Simulation summary

Calculations on monoclinic CaIrSnZn [C2/m] with r2SCAN yield a volume of 21.1 Å³/atom. Calculations on rhombohedral CrN4Nb2Ta [R3m] with PBEsol yield a volume of 10.1 Å³/atom. With r²SCAN+U, we obtain for monoclinic BiCd2FeO6 [P2_1/c] a volume of 12.1 Å³/atom. With mBEEF, we obtain for chalcopyrite As2CdSi (+1% biaxial strain in the (100) plane) a volume of 24.2 Å³/atom. With PET-OMat-S (machine-learned potential), we obtain for orthorhombic GeIn2S [Pmn2_1] a volume of 29.2 Å³/atom. With r2SCAN, we obtain for Mg3Rh4Zn [R-3m] a volume of 14.3 Å³/atom. With PET-OMat-S (machine-learned potential), we obtain for rock-salt SSc (+2.4% uniaxial strain along [110]) a volume of 17.9 Å³/atom. When unstrained SSc (Fm-3m) is measured, the volume is 17.23 Å³/atom (diffraction). With PET-OMat-S+D3(BJ) (machine-learned potential), we obtain for palmierite-type Ba3Nb2O8 (-1% biaxial strain in the (0001) plane) a volume of 17.5 Å³/atom. Experimentally, unstrained Ba3Nb2O8 (R-3m) has a volume of 17.29 Å³/atom (diffraction). With LDA, we obtain for tetragonal Al3Ru2 [I4/mmm] a volume of 13.2 Å³/atom. With r2SCAN, we obtain for Na2PuTiSe4 [P2/m] a volume of 23.9 Å³/atom. With r2SCAN, we obtain for triclinic AgAuF5 [P-1] a volume of 15.3 Å³/atom. With r2SCAN, we obtain for orthorhombic CaMgS2 [Cmcm] a volume of 22.3 Å³/atom. Calculations on CuAlHfS4 [Imma] with r2SCAN yield a volume of 18.8 Å³/atom. With r²SCAN+U, we obtain for monoclinic Ni3O6Pt [P2_1/c] a volume of 9.9 Å³/atom. Calculations on perovskite F3KV [Pm-3m] with r²SCAN+U yield a volume of 14.2 Å³/atom. As measured, it has a volume of 14.10 Å³/atom (diffraction). With r2SCAN, we obtain for monoclinic C11Sc4Ti9 [C2/m] a volume of 11.8 Å³/atom.